| Formula | Space group | System | measured | Theory | Remark | Calculated VBM–CBM gap [eV] |
|---|---|---|---|---|---|---|
| tetragonal tantalum arsenide (TaAs) | I41md | -2% uniaxial strain along [100] | - | DFT-HSE06 | - | 0.00 |
| monoclinic Ba2Zn2P3 | C2/m | - | - | DFT-HSE06 | - | 0.60 |
| Cu3SeS | R3 | - | - | vdW-DF3-opt2 | - | 0.00 |
| AgZnCl3 | C2/c | - | - | DFT-HSE06 | - | 3.76 |
| NiAs-type magnesium selenide | P63/mmc | +1.5% biaxial strain in the (0001) plane | unstrained MgSe (zinc blende, F-43m): band gap 4.05 eV (300 K) | DFT-HSE06 | - | 3.20 |
| rhombohedral In3Al2As2Sb3 | R3m | on the lattice of In3Al2P2Sb3 | - | DFT-r2SCAN | - | 0.18 |
| triclinic Cs6U5O12(AsO4)4 | P-1 | - | - | DFT-r2SCAN | - | 2.41 |
| tetragonal Pb2SeS | P4/mmm | +1.5% biaxial strain in the (001) plane | unstrained PbS0.5Se0.5 (alloy, Fm-3m): band gap 0.33 eV (300 K) | TPSS | - | 0.44 |
| rhombohedral Co3IrSb12 | R-3 | - | - | DFT-HSE06 | - | 0.53 |
| BaNiScTe3 | C2/m | - | - | r2SCAN+rVV10 | - | 0.00 |
| rhombohedral Ag2MnSeO6 | R3 | on the lattice of Ag2MnTeO6 | - | DFT-HSE06 | - | 1.76 |
| trigonal Pb2MnI6 | P-31m | - | - | DFT-HSE06 | - | 3.24 |
| tetragonal FeRh4Zn2Ga | P4/mmm | - | - | DFT-r2SCAN | - | 0.00 |
| monoclinic KMgZnBr5 | C2/c | - | - | DFT-HSE06 | - | 4.77 |
| kesterite CuAgZnSnS4 | - | - | CuAgZnSnS4 (I-4): band gap 1.57 eV (film, reflectance) | LDA+SOC | - | 0.00 |
| Bi | Cmmm | - | Bi (phase not stated): band gap 0.8 eV (monolayer, planar honeycomb bonded to SiC(0001), topologically nontrivial gap) | r2SCAN+rVV10 | - | 0.00 |
| monoclinic Sc2SnSe2S2 | Cm | - | - | r2SCAN+SOC | - | 0.49 |
| trigonal W2CrSe4Te2 | P3m1 | -2.4% uniaxial strain along [0001] | - | HSEsol | not the ground state; doubtful | 1.18 |
| tetragonal Mg2Ag2AsP | P4/nmm | 4 + 4 superlattice | - | DFT-PBEsol | - | 0.00 |
| monoclinic Eu2Mg3H10 | C2/m | - | - | DFT-HSE06 | - | 2.18 |
| VSBr | P21/m | - | - | DFT-HSE06 | - | 1.23 |
| tetragonal Zr8Cu2AsP | P4/m | 2 + 2 superlattice | - | DFT-PBEsol | - | 0.00 |
| triclinic LiGdHg5Cd5Te6Se6 | P1 | - | - | DFT-HSE06 | - | 0.84 |
| monoclinic Na2In2SiS6 | Cc | - | band gap 3.27 eV (monoclinic) | DFT-HSE06 | - | 3.46 |
| orthorhombic BaFe2Se3 | Pnma | - | band gap 0.25 eV (single crystal, 300 K, optical conductivity onset from reflectivity) | MS2 | - | 1.08 |
| wurtzite indium phosphide | P63mc | -4.5% biaxial strain in the (10-10) plane | InP (P63mc): band gap 1.42 eV (nanostructure, 300 K, photoluminescence) | DFT-r2SCAN | - | 0.94 |
| FeSnF4 | P21/c | - | - | DFT-HSE06 | - | 2.93 |
| monoclinic Zr2TeSe3 | Cc | - | - | r2SCAN+rVV10 | - | 0.25 |
| trigonal palladium metaarsenate (PdAs2O6) | P-31m | - | - | DFT-HSE06 | - | 3.46 |
| orthorhombic CaZnO2 | Pna21 | - | - | GW (G0W0 from r2SCAN) | - | 4.39 |
| monoclinic K2CaCu2Cl6 | C2/m | - | - | DFT-HSE06 | - | 4.16 |
| tetragonal Y4Cu3Zn | P4/mmm | - | - | DFT-PBEsol | - | 0.00 |